In experiments on MnSe (F-43m), the band gap is 3.4 eV (film).
Q: What does r²SCAN give for β-manganese selenide?
A: The computed E_gap is 2.20 eV.

Task: estimate the r2SCAN+rVV10 result for CsBF4 (cesium tetrafluoroborate) (space group Pnma).
Answer: bulk elastic modulus 20 GPa

Task: estimate the rev-vdW-DF2 result for N4 Ta2 Zr1 (space group Cmcm).
Answer: DOS near EF (about ±0.4 eV) 0.383 states/eV per atom

Task: estimate the r2SCAN+rVV10 result for Bi2 In2 Se5 (space group P3m1).
Answer: net magnetization 0.00 μB per atom

Q: What does r2SCAN+rVV10 give for Al (111) deposited on cubic CuI (111)A, fit 3?
A: The minimum distance across the interface d_min is 2.49 Å and the interface dipole Δ is -0.580 eV.

Task: estimate the r2SCAN+U result for CaTiF5 (space group C2/c).
Answer: distance between the nearest titanium and fluorine atoms 1.90 Å and distance between the nearest calcium and fluorine atoms 2.23 Å

Q: What does r²SCAN give for Ta5NbRu2 (space group I4/mmm)?
A: The DOS near EF (about ±0.4 eV) is 0.517 states/eV per atom, the maximum phonon frequency at Γ (simulation cell) is 240.8 cm^-1 and the Ta3Ru–Nb3Ru mixing energy (P4/mmm endmembers as reference) is -8.311 meV atom⁻¹.

Q: What does GGA-PBEsol give for Be2 Cd2 Se1 Te3 (space group Fmm2) (remark: doubtful)?
A: The conduction-band effective mass is 0.14 m_0.

Task: estimate the r2SCAN+rVV10 with HSE06 band edges result for P-6m2 NbN(10-11) on I41/amd NbBO4(100) (remark: this method failed a lab check: a barrier's change between two metals on one substrate).
Answer: φBn 0.523 eV and φBp 3.78 eV

Task: estimate the r²SCAN result for B8 Cr3 V3 (space group Pmm2).
Answer: Drude plasma frequency 2.64 eV, Fermi-surface rms average of vF 2.46 ×10⁵ m/s, interconnect figure of merit ρλ 19.0 ×10⁻¹⁶ Ω m², lowest plasma frequency ωp 2.30 eV, ħω_p (max) 3.00 eV and ρλ product along the best axis 14.6 ×10⁻¹⁶ Ω m²

Task: estimate the GGA-PBEsol result for Cd5 La1 (space group P6/mmm).
Answer: bulk elastic modulus 66 GPa

Task: estimate the r²SCAN result for Ba3 Lu2 O9 W1 (space group P-3m1).
Answer: Vzz(Lu) 0.093 ×10²¹ V/m², EFG asymmetry parameter η at the Lu site 0.00, magnitude of the Lu quadrupole coupling constant 7.88 MHz, highest pure quadrupole resonance frequency of lutetium 1.69 MHz, Vzz(W) 3.28 ×10²¹ V/m² and EFG asymmetry parameter η at the W site 0.00

Q: What does optB88-vdW give for Ca1 Se5 Zn4 (space group I-4m2)?
A: The harmonic mean of the directional hole effective masses is 0.716 m_0.

Q: What does GGA-PBEsol give for Hg1 Mg3 S3 Se1 (space group Amm2) (cell parameters taken from Cd3HgS3Se)?
A: The nearest-neighbor distance averaged over all atoms is 2.525 Å and the mean bond length between the Mg site and its 4 nearest neighbours is 2.537 Å.

Q: What does HSE give for Ca1 Co2 N2 Sr1 (space group P-4m2)?
A: The computed minimum direct band gap is 0.67 eV.

Task: estimate the r²SCAN result for a (1 0 0) slab of Cs1 Cu1 Se1 (space group Cmcm) (slab thickness = 8.2 Å).
Answer: VBM depth below vacuum 2.71 eV

Q: What does r²SCAN give for Co diffusing interstitially in CdTe (cadmium telluride) (q=+1, unpaired electrons: 2) (remark: The search reached its limit of time before it had tried every likely hop, so a lower path is likelier than usual)?
A: The three-dimensional migration energy is 0.23 eV.

Task: estimate the r²SCAN result for Na3Cd2RuO6 (space group C2/m).
Answer: distance between the nearest ruthenium and oxygen atoms 1.97 Å, distance between the nearest cadmium and oxygen atoms 2.30 Å and distance between the nearest sodium and oxygen atoms 2.33 Å

Q: What does r²SCAN give for La1 Pd2 Si2 (space group I4/mmm)?
A: The imaginary part of the interband dielectric function at 0.5 eV is 44, the imaginary part of the interband dielectric function at 0.75 eV is 38, the imaginary part of the interband dielectric function at 1 eV is 25, the imaginary part of the interband dielectric function at 1.25 eV is 16, the imaginary part of the interband dielectric function at 1.5 eV is 12 and the imaginary part of the interband dielectric function at 2 eV is 7.9.

Task: estimate the r2SCAN+rVV10 result for Rb3Ce2UTe6 (space group C2/m).
Answer: ΔE_hull 0.0 meV atom⁻¹, E_coh 4.21 eV atom⁻¹ and mass per unit volume 5.39 g/cc

Task: estimate the r²SCAN result for Fe1 Zr2 (space group C2/m).
Answer: log-log slope of magnetic moment versus volume 2.70

Q: What does DD-r2SCANH with spin-orbit coupling give for Ca2Pb3O8 (space group C2/m)?
A: The computed E_gap is 3.29 eV.

Q: What does HSE give for Br1 Eu1 P1 Sr1 (space group R3m)?
A: The computed E_gap is 1.25 eV.

Q: What does TM give for a Ru-for-Ta substitution (RuTa) (site 1 of 3) in 4H(a)-tantalum diselenide (substituted fraction x = 1/16) (remark: doubtful: the cells may differ in a second way, such as a distortion that only some of them made, so their differences needn't come from the stated change)?
A: The DOS near EF (about ±0.4 eV) is 0.530 states/eV per atom.

Task: estimate the r2SCAN+rVV10 result for C18H8CuF4N2O4 (space group P-1).
Answer: ΔE_hull 303 meV atom⁻¹, E_coh 5.42 eV atom⁻¹ and mass per unit volume 2.03 g/cc

Q: What does r²SCAN give for B4 Mg1 Os3 (space group Cmcm)?
A: The maximum ρλ over the transport axes is 51.8 ×10⁻¹⁶ Ω m².

Task: estimate the OFR2 result for TaZn2Al (space group P4/mmm).
Answer: DOS near EF (about ±0.2 eV) 0.224 states/eV per atom

Task: estimate the r²SCAN result for Ag1 O1 Te1 (space group P1).
Answer: mean atomic volume 20.4 Å³ per atom

Q: What does r2SCAN+rVV10 give for Br1 Cl2 O1 Ta1 (space group C2/m)?
A: The b-axis hole mass mh,b is 3.0 m_0, the hole eff. mass (2° from a) is 16 m_0 and the hole mass 2° off the ab-plane normal is 24 m_0.

Task: estimate the r2SCANh result for inverse spinel magnesium ferrite (space group Imma) (remark: without LO-TO splitting).
Answer: top zone-centre optical mode 713 cm^-1

Q: What does r²SCAN give for La5Mg2Sn (space group I4/mmm)?
A: The Vzz(Mg) is 0.80 ×10²¹ V/m², the EFG asymmetry parameter η at the Mg site is 0.24, the magnitude of the Mg quadrupole coupling constant is 3.85 MHz, the highest pure quadrupole resonance frequency of magnesium is 1.14 MHz, the Vzz(Sn) is -4.37 ×10²¹ V/m² and the EFG asymmetry parameter η at the Sn site is 0.00.

Task: estimate the r²SCAN result for Cu1 Zn4 (space group I4/mmm).
Answer: DOS near EF (about ±0.2 eV) 0.252 states/eV per atom